First-principles data

| Crystal | Symmetry | Case | Functional | Atomic volume [Å³/atom] | measured |
|---|---|---|---|---|---|
| MgAuScS3 | P3m1, No. 156 | - | DFT-r2SCAN | 23.0 | - |
| hcp scandium | P6_3/mmc, No. 194 | at 4 GPa | DFT (LDA) | 21.3 | Sc (P63/mmc) at ambient pressure: volume 24.81 Å³/atom (diffraction) |
| B4 zinc oxide | - | - | DFT-PBE | 12.3 | volume 11.80 Å³/atom (diffraction) |
| WC-type tantalum arsenide | - | - | DFT-r2SCAN | 17.4 | - |
| antifluorite potassium hexabromorhenate | - | - | r2SCAN+rVV10 | 30.4 | volume 31.65 Å³/atom (diffraction) |
| β-GaSe | P63/mmc | - | r2SCAN+rVV10 | 24.6 | volume 24.13 Å³/atom (diffraction) |
| Ba2IrH5 | P4/nmm | - | DFT-r2SCAN | 16.4 | - |
| Pr2Co2B2Cl | I4/mmm | - | DFT-r2SCAN | 16.5 | - |